Reported measurements

compound, source, unit cell volume [Å³]
"BaPdI4O12 (P1, Z = 1, 293 K, diffraction)", experimental, 298.8
"KNa2FeO3 (Pnma, Z = 4, diffraction)", experimental, 411.4
"BH5NCl (Cmc21, 32 atoms per cell, 150 K, diffraction)", experimental, 329.3
"C11H9ClN2 (P-1, 46 atoms per cell, 119 K, diffraction)", experimental, 473.4
"GdNi3 (PuNi3 type, R-3m, hexagonal axes, 36 atoms per cell, powder)", experimental, 528.7
"ReH4NO4 (I41/a, 40 atoms per cell, 80 K, diffraction)", experimental, 447.3
"Ce2C3 (Pu2C3 type, I-43d, Z = 8)", experimental, 601.2
"La2CuO4 (Cmce, 28 atoms per cell, diffraction)", experimental, 380.2
"Ba3Fe2Br2O5 (I213, 48 atoms per cell, diffraction)", experimental, 1001
"Tl4CrI6 (Cccm, 44 atoms per cell, diffraction)", experimental, 1565
"U (P42nm, 30 atoms per cell, diffraction)", experimental, 654.7
"HgCr2S4 (spinel, Fd-3m, 56 atoms per cell)", experimental, 1061
"ErCoO3 (Pnma, 20 atoms per cell, diffraction)", experimental, 204
"C9H5Cl (P-1, 60 atoms per cell, 293 K, diffraction)", experimental, 647.7
"Nb2AsC (P63/mmc, 8 atoms per cell, 293 K, powder XRD)", experimental, 113.8
"FeSb2 (marcasite, Pnnm, Z = 2, single crystal)", experimental, 121
"Er2Au2Sn (P42/mnm, Z = 4, X-ray diffraction)", experimental, 447.9
"Na2WO4 (spinel, Fd-3m, 56 atoms per cell, 298 K)", experimental, 761
"Bi2PdO4 (P4/ncc, 28 atoms per cell, diffraction)", experimental, 439.1
"MoSi2 (C11b, I4/mmm, Z = 2)", experimental, 80.64
"NbNiP2 (Pnma, 16 atoms per cell, diffraction)", experimental, 220.5
"Nb5Si3 (D8_8, P63/mcm, 16 atoms per cell)", experimental, 256.6
"NaNbO3 (Pmc21, 20 atoms per cell, diffraction)", experimental, 245.7
"C14H16AuS6 (P-1, 37 atoms per cell, 293 K, diffraction)", experimental, 440.3